Crystal & Symmetry & System & experimental value & Method & Remark & Result \\
\hline
(101)-oriented CoPd₂Se₂ surface & Ibam & terminated by Pd over Se & - & r2SCAN meta-GGA & - & surface energy 0.7 J/m2 \\
glassy (SiO₂)₀.₄₆₂(La₂O₃)₀.₁₈₃(ZrO₂)₀.₃₅₅ & - & - & - & r²SCAN+rVV10 & a learned potential made the glass; this method failed its lab check; its conductivities tend to be low & Allen-Feldman thermal conductivity (100 K) 0.366 W/(m K); Allen-Feldman thermal conductivity (150 K) 0.490 W/(m K); Allen-Feldman thermal conductivity (200 K) 0.576 W/(m K); Allen-Feldman thermal conductivity (250 K) 0.637 W/(m K); Allen-Feldman thermal conductivity (400 K) 0.738 W/(m K); Allen-Feldman thermal conductivity (500 K) 0.771 W/(m K) \\
Cu2Sb3 & R-3c & (10-11) surface, 14.0 Å film & - & HSE06 hybrid DFT & - & theoretical band gap 0.0 eV \\
Zr2NiP & P21/m & - & - & r2SCAN meta-GGA & - & permittivity at 633 nm (ε1) 3.4; permittivity at 633 nm (ε2) 16 \\
Ca₂SiO₄ & P2₁/m & - & Ca2SiO4 (P21/c): volume 12.33 Å³/atom (diffraction) & MACE-MPA-0 (machine-learned potential) & - & volume 14 Å³/atom \\
Cs₃KRb₂Au₃F₃ & Cm & - & - & DFT (PBEsol) & - & energy of formation -1.4 eV/atom \\
LiUBr5 & C2/c & - & - & r²SCAN+U & - & site moments (U) 1.96 μB \\
Hf₂RuIn & P4/mmm & - & - & r2SCAN meta-GGA & - & interband ε2 (3 eV) 17; interband ε2 (5 eV) 18 \\
Pb₃C₂Ge & Imm2 & - & - & LAK & - & density of states within about 0.2 eV of the Fermi level 0.156 states/eV per atom \\
Na2Ni2NpSe4 & P-1 & - & - & r2SCAN meta-GGA & - & theoretical least direct gap 0.52 eV; theoretical band gap with spin-orbit coupling 0.46 eV \\
LiOsCl₆ & R-3 & - & - & HSE06 hybrid DFT & - & theoretical band gap 1.8 eV \\
C₁₂H₁₀CuN₁₂ & P-1 & - & - & r²SCAN+rVV10 & - & field gradient Vzz (Cu) -9.17 ×10²¹ V/m²; field gradient's asymmetry (Cu) 0.29; quadrupole coupling size (Cu) 48.8 MHz; highest NQR line (Cu) 24.7 MHz \\
NaUCl₅ & C2/c & - & - & r²SCAN+U & - & volume 32 Å³/atom \\
bct In(001)/cubic RbI(100) & - & - & - & r²SCAN+rVV10 & this method failed a lab check: work of separation & work of separation 0.308 J/m² \\
LaPd2Zn3 & P6/mmm & - & - & r2SCAN meta-GGA & - & electrons per atom (filled shells, Zn 3d) 10; band centre from the Fermi level (filled shells, Zn 3d) -7.41 eV \\
Au₇In₂Ga₂ & C2/m & - & - & r2SCAN meta-GGA & - & states at Fermi level with spin-orbit coupling 0.25 per eV per atom \\